Computed values

Ti in Fm-3m, +1.6% biaxial strain in the (111) plane, other dimensions held
functional: DFT (r2SCAN)
density of states within about 0.2 eV of the Fermi energy: 1.615 states/eV per atom
mean Fermi velocity ⟨v_F⟩: 3.335 10⁵ m/s
polarization-averaged intraband plasma energy: 5.410 eV
basal-plane Drude plasma energy ħω_p: 5.423 eV
bare c-axis plasma frequency ω_p,c: 5.382 eV
direction-averaged ρλ: 6.211 10⁻¹⁶ Ω m²
measured: unstrained Ti (P63/mmc): plasma energy 2.52 eV (Drude fit by eye to infrared optical constants)

RuVN2 in P-6m2, no. 187
functional: DFT-PBE
density of states within about 0.2 eV of the Fermi energy: 0.717 states/eV per atom
mean Fermi velocity ⟨v_F⟩: 3.253 10⁵ m/s

ZrWN in P3m1, no. 156, same cell size and shape as TiWN
functional: DFT (LDA)
density of states within about 0.2 eV of the Fermi energy: 0.303 states/eV per atom
mean Fermi velocity ⟨v_F⟩: 6.824 10⁵ m/s

rock-salt LaSe in Fm-3m
functional: DFT-PBEsol
density of states within about 0.2 eV of the Fermi energy: 0.607 states/eV per atom
mean Fermi velocity ⟨v_F⟩: 6.720 10⁵ m/s
Voigt–Reuss–Hill shear modulus: 34.94 GPa
VRH Young's modulus: 91.15 GPa
stiffness matrix element C11: 195.3 GPa
stiffness matrix element C12: 18.86 GPa

YRu3Al2 in P6/mmm, no. 191
functional: DFT (r2SCAN)
density of states within about 0.2 eV of the Fermi energy: 1.082 states/eV per atom

L12 Ni3Sn
functional: DFT (LDA)
remark: doubtful: the average over energy may be far from the value at the Fermi level itself, and can even change the other way
density of states within about 0.2 eV of the Fermi energy: 0.659 states/eV per atom

TaMo in P4/nmm, no. 129, same cell size and shape as WMo
functional: DFT-PBE
density of states within about 0.2 eV of the Fermi energy: 0.566 states/eV per atom
mean Fermi velocity ⟨v_F⟩: 7.596 10⁵ m/s

Nb2CAs MAX phase in P63/mmc
functional: DFT-PBEsol
density of states within about 0.2 eV of the Fermi energy: 0.360 states/eV per atom

Ti2RuMo in P4/mmm
functional: DFT-PBEsol
density of states within about 0.2 eV of the Fermi energy: 0.782 states/eV per atom
mean Fermi velocity ⟨v_F⟩: 4.882 10⁵ m/s
Voigt–Reuss–Hill shear modulus: 82.17 GPa
VRH Young's modulus: 217.9 GPa
stiffness matrix element C11: 341.5 GPa
stiffness matrix element C12: 157.6 GPa

Si2CGe (11-20) in R3m, no. 160, 5.1 Å thick
functional: DFT-PBEsol
density of states within about 0.2 eV of the Fermi energy: 0.305 states/eV per atom

RhO2 in P4_2/mnm, no. 136, at a pressure of 6 GPa
functional: DFT (r2SCAN)
density of states within about 0.2 eV of the Fermi energy: 0.590 states/eV per atom
polarization-averaged intraband plasma energy: 3.780 eV
basal-plane Drude plasma energy ħω_p: 3.974 eV
bare c-axis plasma frequency ω_p,c: 3.359 eV
direction-averaged ρλ: 10.95 10⁻¹⁶ Ω m²
ab-plane ρ × λ: 10.43 10⁻¹⁶ Ω m²

TaRuCN in P3m1, no. 156
functional: BLYP
remark: doubtful: this method may have relaxed the cell to another structure than the given one
density of states within about 0.2 eV of the Fermi energy: 0.118 states/eV per atom